r2SCAN+U gives actinium zinc iron oxide (Ac₃ZnFe₂O₉) [P3̄m1] a mean atomic volume of 13 Å3/atom.
HSE06 gives Sn₄SSe₂Te [P2/m] a mean atomic volume of 28 Å3/atom.
r2SCAN predicts that strontium calcium oxide (Sr₄CaO₅) [C2/m] has a mean atomic volume of 16 Å3/atom.
HSE06 predicts that yttrium aluminum nitride (Y₃AlN) [Pm3̄m] (under biaxial strain of +0.8% in the (111) plane) has a mean atomic volume of 22 Å3/atom.
In experiments on unstrained CH7N7O4 (Pc), the volume is 9.59 Å³/atom (293 K, diffraction). PET-OMAD-S+D3(BJ) (machine-learned potential) gives CH₇N₇O₄ [Pc] (under biaxial strain of +1.2% in the (001) plane) a mean atomic volume of 9 Å3/atom.
r2SCAN predicts that the Ag-Au-In compound AgAu₁₅In₄ [P4/mmm] has a mean atomic volume of 18 Å3/atom.
HSE06 predicts that ScIn(OCN)2(OH)4 [P1] has a mean atomic volume of 13 Å3/atom.
r2SCAN gives HgFeAsO [P4/nmm] a mean atomic volume of 19 Å3/atom.
PET-OMat-S (machine-learned potential) predicts that the Ti-Co-Ni-Al compound TiCoNi₂Al₄ [P4/mmm] has a mean atomic volume of 13 Å3/atom.
PBEsol predicts that the Rh-Pt compound RhPt₅ [C2/m] (ε_[100] = +1.2%, uniaxial) has a mean atomic volume of 15 Å3/atom.
Stillinger-Weber (force field) gives ZnCd₄STe₄ [R3m] a mean atomic volume of 31 Å3/atom.
PET-OMat-S (machine-learned potential) predicts that SrSbAs [Cmcm] has a mean atomic volume of 29 Å3/atom.
r2SCAN+U gives lithium cobalt oxide (Li₃Co₄O₈) [R3̄m] a mean atomic volume of 9 Å3/atom.
r2SCAN predicts that Bi₁₂O₂₀P [I23] has a mean atomic volume of 16 Å3/atom.
optPBE-vdW predicts that TiAlN2 [R-3m] has a mean atomic volume of 9 Å3/atom.
r2SCAN+U predicts that titanium tantalum oxide (Ti₂TaO₆) [C2/m] has a mean atomic volume of 11 Å3/atom.
r2SCAN predicts that the Mg-Co-Ga compound MgCo₂Ga [Fm3̄m] has a mean atomic volume of 13 Å3/atom.
r2SCAN+D3(BJ) gives PtSnS₂Se₂ [P3̄m1] (under biaxial strain of -1% in the (0001) plane) a mean atomic volume of 22 Å3/atom.
r2SCAN+rVV10 gives Zn₂Cd₃TeSe₄ [Imm2] a mean atomic volume of 27 Å3/atom.
LDA gives 1T-SiTe₂ a mean atomic volume of 26 Å3/atom.
r2SCAN+rVV10 predicts that ZrInSbO₆ [P2₁] has a mean atomic volume of 12 Å3/atom.
HSE06+D3 predicts that PdSiTe₂ [I4̄2d] has a mean atomic volume of 26 Å3/atom.
PBEsol predicts that Ga₃PAs₂ [I4̄m2] has a mean atomic volume of 22 Å3/atom.
HISS predicts that Fe₂YSiP [I4mm] has a mean atomic volume of 14 Å3/atom.